{"compound": "Ir3Co4Ru intermetallic", "space_group": "Cm, no. 8", "method": "PBEsol+DMFT", "highest long-lived on-site d-electron moment in the paramagnetic (PM) phase [Bohr magnetons]": 0.457, "largest unscreened (instantaneous) d-shell local moment [Bohr magnetons]": 1.565, "quasiparticle mass renormalization": 1.543}
{"compound": "Sc4PdZn3", "space_group": "P4/mmm", "method": "DFT (r2SCAN)", "G-modulus [GPa]": 47.5, "Young's modulus E [GPa]": 121, "Poisson's ratio σ": 0.28, "theoretical density [g/cm³]": 5.47, "bulk modulus [GPa]": 90.1, "universal anisotropy factor AU": 0.77}
{"compound": "tetragonal scheelite BiVO4", "space_group": "I41/a", "system": "-2% uniaxial strain along [001]", "method": "PET-OMAD-S (machine-learned potential)", "cell volume per atom [A^3/atom]": 12.5, "experiment": "unstrained BiVO4 (Pbcn): volume = 13.44 Å³/atom (diffraction)"}
{"compound": "Al2VO4", "space_group": "I-42d", "method": "r2SCAN+U", "G-modulus [GPa]": 106, "Young's modulus E [GPa]": 274}
{"compound": "Lu7Ni2Te2 (lutetium nickel telluride)", "space_group": "Imm2, no. 44", "method": "DFT (r2SCAN)", "cell volume per atom [A^3/atom]": 24.3, "experiment": "volume = 24.54 Å³/atom (diffraction)"}
{"compound": "ZnIn2SnO6 (zinc indium tin oxide)", "space_group": "R3, no. 146", "method": "DD-RSH-CAM with spin-orbit coupling", "calculated Eg^dir − Eg (DD-RSH-CAM) [eV]": 0.01}
{"compound": "CaScCu2", "space_group": "P4/mmm", "method": "DFT (r2SCAN)", "Vzz at the Ca nucleus [×10²¹ V/m²]": -2.46, "Ca quadrupolar asymmetry parameter ηQ": 0.00, "Ca quadrupolar coupling constant CQ (absolute value) [MHz]": 2.43, "highest ν_NQR(Ca) [MHz]": 0.520, "Vzz at the Sc nucleus [×10²¹ V/m²]": 2.13, "Sc quadrupolar asymmetry parameter ηQ": 0.00}
{"compound": "NiZrF6", "space_group": "R-3", "method": "r2SCAN+U", "Vzz at the Ni nucleus [×10²¹ V/m²]": -0.052, "Ni quadrupolar asymmetry parameter ηQ": 0.01, "Ni quadrupolar coupling constant CQ (absolute value) [MHz]": 0.203, "highest ν_NQR(Ni) [MHz]": 0.102, "Vzz at the Zr nucleus [×10²¹ V/m²]": -0.64, "Zr quadrupolar asymmetry parameter ηQ": 0.02}
{"compound": "Rb2ZrBr2Cl4", "space_group": "I4/mmm, no. 139", "method": "r2SCAN + spin-orbit coupling", "valence-band spin splitting [meV]": 0.00, "valence-band spin-splitting strength αv [eV Å]": 0.00, "spin splitting of the conduction band [meV]": 0.00, "coefficient α of the linear-in-k spin splitting in the conduction band [eV Å]": 0.00}
{"compound": "Ca2PbAlF9 (calcium lead aluminum fluoride)", "space_group": "P-1, no. 2", "system": "at 300 K", "method": "r2SCAN+rVV10", "lattice component of thermal conductivity (κl) [W m⁻¹ K⁻¹]": 1.4, "kL (no isotope scattering) [W m⁻¹ K⁻¹]": 1.4, "lattice thermal conductivity κL for 100 nm grains [W m⁻¹ K⁻¹]": 1.3, "lattice contribution to the thermal diffusivity [mm²/s]": 0.54, "ρc_v [MJ/(m³ K)]": 2.68, "heat-capacity-weighted anharmonic phonon linewidth as a percentage of frequency": 4.3}
{"compound": "Sn(PO4)(OH)", "space_group": "P-1, no. 2", "method": "DFT (r2SCAN)", "Vzz at the H nucleus [×10²¹ V/m²]": 3.49, "H quadrupolar asymmetry parameter ηQ": 0.15, "H quadrupolar coupling constant CQ (absolute value) [MHz]": 0.241, "highest ν_NQR(H) [MHz]": 0.190, "Vzz at the P nucleus [×10²¹ V/m²]": 1.64, "P quadrupolar asymmetry parameter ηQ": 0.17}
{"compound": "MgZnSi2P4", "space_group": "I-4", "system": "(110) surface", "method": "HSE06, as a correction to r2SCAN+rVV10", "remark": "from the mean of two faces 0.5 eV apart", "surface ionisation energy calculated with HSE06 [eV]": 5.91, "surface electron affinity (EA) from the HSE06 hybrid functional [eV]": 3.92}